Computed values

Compound  Space group  System  Functional  Remark  Result  expt.
NaPS2  C2/c  -  r2SCAN meta-GGA  -  lowest zone-center optical phonon frequency (negative if imaginary) -108.3 cm-1; ⟨ε∞⟩ 6.407; mean long-wavelength refractive index 2.531  -
Sc5GeBi4  I4/m  -  r2SCAN+rVV10  -  theoretical band gap with SOC 0.00 eV  -
C20H17N3O3  P1  under 1 GPa pressure  mTASK  -  theoretical band gap 3.84 eV  -
Ba8PtSi2O14  C2/m  -  r2SCAN meta-GGA  -  max. EO coefficient rij 0.00 pm/V; max. electro-optic FOM (n³r) 0.00 pm/V; largest electro-optic n³r normalised to the permittivity along the field 0.00 pm/V  -
AgBiMgCl6  P-31c  -  r2SCAN+rVV10  -  average volume per atom 25.0 Å³ per atom  -
CaGaSiN  P4/nmm  -  PET-OMAD-S (machine-learned potential)  -  average volume per atom 16.6 Å³ per atom  -
vacancy-ordered double perovskite rubidium hexachlorostannate  Fm-3m  ε_[001] = +2%, uniaxial  vdW-DF-cx  -  theoretical minimum direct energy gap 2.450 eV  unstrained Rb2SnCl6 (Fm-3m): optical gap = 4.42 eV (powder, diffuse reflectance)
YZr2Al2  P4/mbm  -  r2SCAN meta-GGA  -  mean net atomic charge of Y from Bader analysis 1.23 e; mean net atomic charge of Zr from Bader analysis 0.70 e; mean net atomic charge of Al from Bader analysis -1.31 e  -
Mg4NiPt3  I4/mmm  (001) surface, ending in half a plane of NiPt over 2 Mg  r2SCAN meta-GGA  -  surface energy per unit area 1.83 J/m2  -
YZnF6  Fm-3m  -  r2SCAN meta-GGA  -  average spin moment per Zn atom including induced moments 1 Bohr magnetons  -
Rh2Si/Si(100) interface, with C segregated at the interface  -  -  r2SCAN with HSE06 band edges  this method failed its lab check  Schottky barrier to the conduction band 0.67 eV; Schottky barrier to the valence band 0.44 eV  -
silver antimony selenide (AgSbSe2)  C2/c  -  r2SCAN+rVV10  -  B/G 2.33; P-wave velocity VP 2.55 km s⁻¹; vt 1.33 km s⁻¹; average acoustic velocity 1.49 km s⁻¹; Debye temperature θD 151 K; glass limit of κ_lat 0.34 W m-1 K-1  AgSbSe2 (Fm-3m): Debye temperature = 175 K
delafossite YCuO2  R-3m  (11-20)-plane biaxial strain: +2%  AM05  -  ⟨ε∞⟩ 4.874; mean long-wavelength refractive index 2.208  -
P63mc CdSe(10-10) on F-43m SiC(110)  -  -  r2SCAN+rVV10  -  interfacial work of separation 1.02 J/m2; shortest interatomic distance across the interface 2.28 Å; dipole-induced potential shift at the interface 0.317 eV  -
Ca2In2S5  P-3m1  (0001)-plane biaxial strain: +0.8%  DFT-LDA  -  elastic strain energy 0.895 meV/atom; mean biaxial stress (tension positive) 0.735 GPa  -
CaGa2Br6  R3  -  r2SCAN+rVV10  -  density of states effective mass for electrons 1.3 m₀; effective density of states in the conduction band at room temperature 3.8e+19 cm⁻³; energy distance from the lowest conduction band to the next 0.95 eV; hole effective mass 4.0 m₀; hole density-of-states effective mass 8.6 m₀; effective DOS Nv (T = 300 K) 6.3e+20 cm⁻³  -
LiPuO3  Pnma  -  r2SCAN meta-GGA  -  density of states effective mass for electrons 1.8 m₀; effective density of states in the conduction band at room temperature 5.9e+19 cm⁻³; spacing of the two lowest conduction bands in the spin channel of the CBM 0.00 eV; separation between Ec↑ and Ec↓ 0.91 eV; hole effective mass 2.6 m₀; hole density-of-states effective mass 1.7 m₀  -
PbSiGe6  I-4  +3% biaxial strain in the (001) plane  DFT (PBEsol)  -  theoretical band gap 0.00 eV  -
Hf2NbAl  Cmcm  -  rev-vdW-DF2  -  near-Fermi-level density of states (DOS, window half-width ≈ 0.2 eV) 0.825 states/eV per atom  -
KGa2(N3)N2  Cmc2_1  -  HSE06 hybrid DFT  -  theoretical minimum direct band gap 3.21 eV  -
dittmarite-type NH4NiPO4·H2O  -  -  r2SCAN+U+rVV10  -  hole density-of-states effective mass 15 m₀; effective DOS Nv (T = 300 K) 1.4e+21 cm⁻³; ΔE to next VB (same spin) 0.00 eV  -
Hf5Sn3B  P6_3/mcm  -  r2SCAN meta-GGA  -  average volume per atom 19.7 Å³ per atom  -
PtAgZn6  P-6m2  -  r2SCAN meta-GGA  -  density of electronic states at εF 0.27 per eV per atom  -
hexagonal barium iodide  -  electrons in the conduction band  r2SCAN + SOC  -  Seebeck coefficient at 900 K and a carrier concentration of 1e+18 cm⁻³ -558 μV/K; Seebeck coefficient at 900 K and a carrier concentration of 1e+19 cm⁻³ -361 μV/K; Seebeck coefficient at 900 K and a carrier concentration of 1e+20 cm⁻³ -176 μV/K  -
alpha-stannous oxide  -  ε_[110] = -2%, uniaxial  r2SCAN+D3(BJ)  without LO-TO splitting  highest optical phonon frequency at Γ 515 cm-1  -
SmIrGe2  Immm  -  r2SCAN meta-GGA  metallic, and in good metals electrons carry most of the heat  B/G 2.05; P-wave velocity VP 4.54 km s⁻¹; vt 2.47 km s⁻¹; average acoustic velocity 2.76 km s⁻¹; Debye temperature θD 305 K; glass limit of κ_lat 0.73 W m-1 K-1  -
YCo  R-3m  -  r2SCAN + SOC  -  Y orbital moment for magnetization along the c axis 0.000 Bohr magnetons; Co orbital moment for magnetization along the c axis 0.052 Bohr magnetons; orbital magnetic moment of cobalt with spins along the a axis 0.056 Bohr magnetons  -
Ba2Si3O8  P21/c  -  r2SCAN meta-GGA  -  formation enthalpy -3.20 eV per atom  formation enthalpy = -1000.2 kcal/mol (298 K)
BaCuScTe3  Cmcm  -  r2SCAN+rVV10  -  Cu NQCC (absolute value) 1.75 MHz; Cu NQR frequency ν_NQR (highest line) 0.987 MHz; EFG tensor eigenvalue Vzz for Sc -0.66 ×10²¹ V/m²; EFG asymmetry (Sc) 0.88; Sc NQCC (absolute value) 3.51 MHz; Sc NQR frequency ν_NQR (highest line) 0.691 MHz  -
Bi2CuF12  P-1  -  r2SCAN+U+rVV10  -  ΔE_hull 0.0 meV/atom; crystal density 5.92 g cm⁻³; spin-orbit-corrected formation energy per atom -1.900 eV per atom  -
luzonite-type InGa3P4  -  phosphorus-site carbon  HSE06 hybrid DFT  -  (0/1-) CTL above the VBM 0.06 eV; (0/1-) CTL below the CBM 1.99 eV  -
Zn(H2PO4)2·2H2O  P2_1/c  -  r2SCAN+rVV10  -  ΔE_hull 0.0 meV/atom; E_coh 4.27 eV per atom; crystal density 2.68 g cm⁻³  -